Calculated properties

crystal; symmetry; case; lab value; method; remark; cell volume per atom [Å³/atom]
W2CrSe4Te2; P3m1; -; -; rVV10; "not the ground state; doubtful"; 23.1
Rb2SCl4; I4/mmm; -; -; r2SCAN+rVV10; -; 31.3
SnB2VO6; R-3; uniaxially strained by -2.4% along [0001]; -; hybrid DFT (HSE06); -; 10.8
ErFe2Si2; I4/mmm; -; -; DFT (r2SCAN); -; 15.3
Pd5CdAs; P4/mmm; -; -; DFT (r2SCAN); -; 16.1
3R-CuInO2; -; uniaxially strained by -0.5% along [1-100]; unstrained CuInO2 (R-3m): volume 13.60 Å³/atom (diffraction); DFT (PBEsol); -; 13.7
HfSSe; Pmn21; -; -; rVV10; -; 24.6
Mg2O; Fm-3m; -; -; DFT (r2SCAN); -; 14.2
ScCoSn; Pnma; -; -; DFT (r2SCAN); -; 18.6
ZnPd2Cu; Fm-3m; -; -; HISS+SOC; -; 13.7
SrCeTi2O6; I-42m; -; -; r2SCAN+U; -; 12.0
PtNb2Se6; C2/m; -; -; r2SCAN+D3(BJ); -; 22.0
VRu5; Cmmm; -; -; hybrid DFT (HSE06); -; 13.3
WMoO6; P21/c; -; -; r2SCAN+U; -; 13.4
Ba3InN; P4/mbm; -; -; DFT (r2SCAN); -; 35.1
K4GeO4; P-1; -; volume 18.37 Å³/atom (diffraction); DFT (r2SCAN); -; 18.3